Task: estimate the r2SCAN+rVV10 result for TlPSe2S (Cmmm) (remark: without LO-TO splitting).
Answer: highest zone-center phonon frequency 540 cm⁻¹

Q: What does r2SCAN+rVV10 give for trirutile-type lithium hexafluorogermanate (remark: without LO-TO splitting)?
A: The highest zone-center phonon frequency is 680 cm⁻¹.

Q: What does PET-OMAD-S (machine-learned potential) give for gallium sesquisulfide (R$\bar{3}$c, no. 167) (remark: without LO-TO splitting)?
A: The highest zone-center phonon frequency is 360 cm⁻¹.
As measured, Ga2S3 (Cc) has a highest zone-centre phonon of 411 cm⁻¹ (powder, infrared spectroscopy).

Task: estimate the PBEsol result for tetragonal rutile stannic oxide ((001) in-plane biaxial strain of -1.5%) (remark: without LO-TO splitting).
Answer: highest zone-center phonon frequency 760 cm⁻¹
As measured, unstrained SnO2 (rutile, P42/mnm) has a highest zone-centre phonon of 777 cm⁻¹ (single crystal, B2g mode).